First-principles data

We ran r2SCAN+U on the F₆Mn₂Zn(110) surface (space group P4₂/mnm, no. 136) (top layer 3 F, then Zn₂Mn₄F₆) and found that its occupied surface-state energy relative to the VBM is 0.53 eV and its azimuthally averaged tensile surface stress is 0.4 N/m.
We ran r2SCAN+rVV10 with HSE06 band edges on a monoclinic HfZrO₄(001) [ferroelectric hafnia (100)]/GeS(001) junction and found that its band offset VBM(film) − VBM(substrate) is -3.11 eV and its band offset CBM(film) − CBM(substrate) is 0.918 eV.
When SbAsP2 (space group Cm) (at 600 K) is calculated with r2SCAN+rVV10, the single-grain lattice thermal conductivity κ_l (a axis, 100 nm grain) is 0.83 W/(m K), the lattice thermal conductivity along the b axis within a single 100 nm grain is 7.5 W/(m K) and the κ_L ∥ c (within one 100 nm grain) is 1.7 W/(m K).
When Co3(C2O4)(SeO3)2 (space group C2/m) is calculated with r2SCAN+U shifted to the HSE06 gap, the refractive index n_b at 589 nm is 1.83, the RI at 589 nm (3° from the c axis) is 1.84 and the n (λ = 589 nm, E nearly ⊥ bc) is 2.01.
We ran r²SCAN on Ti4Co2Au2Zn (space group I4/mmm) and found that its K_0 is 149 GPa.
We ran r²SCAN on Cu₄MgNd (space group F4̄3m, no. 216) and found that its principal EFG component V_zz at the Nd site is 0.00 ×10²¹ V/m², its principal EFG component V_zz at the Mg site is 0.00 ×10²¹ V/m², its principal EFG component V_zz at the Cu site is -4.19 ×10²¹ V/m², its copper electric field gradient (EFG) asymmetry parameter is 0.00, its magnitude of C_Q(Cu) is 22.3 MHz and its highest-frequency Cu NQR line is 11.1 MHz.
When PrOI (space group P4/nmm) (at 300 K) is calculated with r2SCAN+rVV10, the κ_ph is 6.5 W/(m K), the lattice thermal conductivity κ_l in the absence of isotopic disorder is 6.5 W/(m K), the κ_ph with boundary scattering for 100 nm grains is 4.6 W/(m K), the lattice thermal diffusivity is 4.5 mm²/s, the constant-volume volumetric heat capacity ρc_v is 1.43 MJ/(m³ K) and the heat-capacity-weighted phonon–phonon linewidth in per cent of frequency is 1.2.
We ran r2SCAN+rVV10 with HSE06 band edges on a missing hydrogen atom (v(H)) in C₉H₇NO₄Zn (space group C2/c, no. 15) (at (0.23, 0.17, 0.12), Wyckoff 8f) and found that its ZPL energy for hole capture by the 0 charge state is 2.35 eV, its E_rel (h⁺ capture at q = 0) is 1.93 eV, its average phonon energy for hole capture in charge state 0 is 28 meV, its lower limit on the Huang–Rhys factor for hole capture by a center of charge 0 is 69.5 and its classical hole capture barrier (q = 0) is 0.02 eV.
When Al₂GaZr₂ (space group Fdd2, no. 43) is calculated with r²SCAN, the principal EFG component V_zz at the Zr site is -2.22 ×10²¹ V/m², the zirconium electric field gradient (EFG) asymmetry parameter is 0.55, the magnitude of C_Q(Zr) is 9.43 MHz, the highest-frequency Zr NQR line is 2.69 MHz, the principal EFG component V_zz at the Ga site is 6.19 ×10²¹ V/m² and the gallium electric field gradient (EFG) asymmetry parameter is 0.95.
When Na₃Li(SO₄)₂·6H₂O (space group R3c, no. 161) is calculated with revPBE, the formation enthalpy is -1.26 eV per atom.
When PuWC2 (space group Pnma) is calculated with r²SCAN, the DOS at the Fermi level is 0.20 per eV per atom.
When Au₃C₆CoKN₆ (space group P312, no. 149) is calculated with r²SCAN, the elastic constant C11 is 33.4 GPa, the elastic constant C12 is 19.8 GPa, the elastic constant C13 is 51.5 GPa, the elastic constant C33 is 148 GPa, the elastic constant C44 is 24.9 GPa and the elastic constant C15 is -9.3 GPa.
When BaN (space group C2/m, no. 12) is calculated with r²SCAN, the 300 K resistivity of 8-nm-wide square nanowires from r2SCAN, corrected for spin-orbit interaction where applicable is 53.2 uOhm cm, the τ_Drude (300 K, r2SCAN, SOC-corrected where applicable) is 8.0 fs, the phonon-limited resistivity at 77 K from the Ziman formula (r2SCAN, including any spin-orbit correction) is 12.59 uOhm cm, the Drude plasma energy at the r2SCAN level, with any correction for the spin-orbit interaction is 2.87 eV, the r2SCAN phonon-limited temperature coefficient of resistivity α at room temperature with any correction for spin-orbit coupling is 0.378 % per K and the electrical resistivity anisotropy ratio (max/min) is 7.58.
We ran PBEsol+U on Ag2UF6 (space group P-62m) and found that its K_0 is 75 GPa.
When AuCNb₂ (space group P6₃/mmc, no. 194) is calculated with PET-OMAD-S (machine-learned potential), the formation enthalpy is -0.50 eV per atom.
When PdS₂Y₄ (space group Cmcm, no. 63) is calculated with r²SCAN, the atomic volume is 23.9 Å³ per atom.
When a gallium atom occupying a tin lattice site (Ga(Sn)) in CdS₂Sn (space group P4/mmm, no. 123) (1/8 substitution) is calculated with HSE06, the electronic DOS in a window of about ±0.4 eV centered on the Fermi energy is 0.137 states/eV per atom.
We ran r2SCAN with spin–orbit coupling on mobile electrons in rhombohedral potassium niobate and found that its Seebeck coefficient at 600 K and a carrier concentration of 1e+18 cm⁻³ is -711 μV/K, its Seebeck coefficient at 600 K and a carrier concentration of 1e+19 cm⁻³ is -513 μV/K, its Seebeck coefficient at 600 K and a carrier concentration of 1e+20 cm⁻³ is -320 μV/K and its Seebeck coefficient at 600 K and a carrier concentration of 1e+21 cm⁻³ is -152 μV/K.
We ran r²SCAN on HfNbZn (space group Amm2, no. 38) and found that its absorption cross section per particle volume (C_abs/V) for a small sphere immersed in water, 400 to 700 nm is 12 μm²/μm³ and its absorption cross section per particle volume (C_abs/V) for a small sphere immersed in water, 700 to 1350 nm is 4.8 μm²/μm³.
We ran r²SCAN on InPdTi (space group Cmcm, no. 63) and found that its atomic volume is 17.4 Å³ per atom.
We ran r²SCAN on AlB2-type uranium diboride and found that its formation enthalpy is -0.60 eV per atom. When UB2 (P6/mmm) is measured, the formation enthalpy is -164.4 kJ/mol (298.15 K, fluorine combustion calorimetry).
When Pt(100)/TaN(101̄0) (P6̄m2), coincidence cell 2 is calculated with r2SCAN+rVV10, the work of separation is 2.75 J m⁻², the shortest film–substrate distance is 2.04 Å and the contact potential difference V_CPD is 0.421 eV.
We ran r2SCAN+rVV10 on C₁₈H₁₆AuCl₂N₂P (space group P1̄, no. 2) and found that its formation enthalpy is -0.05 eV per atom.
We ran r²SCAN on NbPd₅Zr₆ (space group Immm, no. 71) and found that its real permittivity ε′ at 633 nm is -8.2 and its dielectric loss factor ε″ at 633 nm wavelength is 15.